First-principles data

| Crystal | Space group | System | expt. | Theory | Result |
|---|---|---|---|---|---|
| WMo₆Re₂C₉ (tungsten molybdenum rhenium carbide) | P6̄2m | - | - | r²SCAN, harmonic, at constant volume | harmonic heat capacity at 298 K by r2SCAN 310 J/(mol K) |
| LaPdGe (lanthanum palladium germanide) | P6̄m2 | - | - | r2SCAN meta-GGA | energy above hull 19 meV/atom; cohesive energy 4.97 eV/atom; states at Fermi level 0.66 per eV per atom; unenhanced Sommerfeld coefficient 4.68 mJ/(mol K²); density 7.75 g/cm³ |
| YRu3B2 | P6/mmm | - | Sommerfeld coefficient = 14.88 mJ/(mol K²) (at a low temperature, from the heat capacity, on a polycrystal) | r2SCAN meta-GGA | energy above hull 9 meV/atom; cohesive energy 6.40 eV/atom; states at Fermi level 0.60 per eV per atom; unenhanced Sommerfeld coefficient 8.46 mJ/(mol K²); density 8.76 g/cm³ |
| L12 TiNi₃ | - | element: Ni | TiNi3 (P63/mmc): standard entropy = 104.6 J/(mol K) (298 K) | r²SCAN, harmonic | ratio of the lowest phonon gap's upper edge to its lower (1 if there is no gap) by r2SCAN 1; zero-point energy by r2SCAN 39.4 meV per atom; vibrational entropy at 298 K by r2SCAN 105.6 J/(mol K); mean frequency of Ni's vibrations by r2SCAN 206 cm⁻¹; mean force constant of Ni by r2SCAN 155 N/m; root-mean-square displacement of Ni along one axis at 0 K by r2SCAN 0.0389 Å |
| TiNbC (titanium niobium carbide) | R3m | - | - | DFT (PBEsol) | lowest optical phonon at the zone centre (negative if imaginary) 220.0 cm⁻¹; mean linear thermal expansion coefficient at 300 K 4.535 10⁻⁶/K; mean Grüneisen parameter at 300 K 1.012; heat capacity at constant pressure at 300 K 59.31 J/(mol K); entropy at 298.15 K 59.31 J/(mol K) |
| Mg₄IrPtSi₂ (magnesium iridium platinum silicide) | P6̄m2 | - | - | r2SCAN meta-GGA | energy above hull 0.0 meV/atom; cohesive energy 4.29 eV/atom; states at Fermi level 0.16 per eV per atom; unenhanced Sommerfeld coefficient 2.96 mJ/(mol K²); density 6.71 g/cm³; formation energy with spin-orbit coupling -0.664 eV/atom |
| Sr₂P₂TeO₉ | P1̄ | - | - | r2SCAN meta-GGA | vibrational entropy (50 K) 25 J/(mol K); vibrational entropy (100 K) 84 J/(mol K); vibrational entropy (200 K) 193 J/(mol K); vibrational entropy (298 K) 280 J/(mol K); vibrational entropy (600 K) 476 J/(mol K); vibrational entropy (1000 K) 641 J/(mol K) |
| Ti₂TaSi₄Ge₂ | C2 | - | - | PBEsol+DMFT | electronic heat capacity coefficient γ 6.921 mJ/(mol K²) |
| LaFeIrSi₂ (lanthanum iron iridium silicide) | I4̄m2 | - | - | PBEsol+DMFT | electronic heat capacity coefficient γ 7.045 mJ/(mol K²) |
| VTeSe₄ | C2/m | two-dimensional (2D) nanosheet, thickness of 4 layers | - | PBEsol+DMFT | electronic heat capacity coefficient γ 42.096 mJ/(mol K²) |
| scheelite-type SmVO₄ | - | - | - | r2SCAN meta-GGA | isochoric heat capacity (50 K) 16.8 J/(mol K); isochoric heat capacity (100 K) 48.6 J/(mol K); isochoric heat capacity (200 K) 89.4 J/(mol K); isochoric heat capacity (298 K) 111.0 J/(mol K); isochoric heat capacity (600 K) 136.8 J/(mol K); isochoric heat capacity (1000 K) 144.6 J/(mol K) |
| Au₂NiSn intermetallic | P4/mmm | - | - | PBEsol+DMFT | electronic heat capacity coefficient γ 8.704 mJ/(mol K²) |
| La3In4Al2 | C2/m | - | - | r2SCAN meta-GGA | energy above hull 28 meV/atom; cohesive energy 3.77 eV/atom; states at Fermi level 0.47 per eV per atom; unenhanced Sommerfeld coefficient 9.90 mJ/(mol K²); density 6.35 g/cm³ |
| Ta2NiAs | P21/m | - | - | PBEsol+DMFT | electronic heat capacity coefficient γ 4.808 mJ/(mol K²) |
| Ga-doped Ni₃Sn₂ (Ga on 4/8 Sn sites) | - | - | - | r2SCAN meta-GGA | volume change on forming from the elements -12.2 %; heat of formation -0.298 eV/atom; energy above competing phases 0.020 eV/atom |
| RhPt₄ intermetallic | - | film, in (110) orientation,, film thickness ~9 Å, {210}-oriented with respect to the parent cubic axes, Ni in place of the outermost Pt | - | PBEsol+DMFT | electronic heat capacity coefficient γ 32.820 mJ/(mol K²) |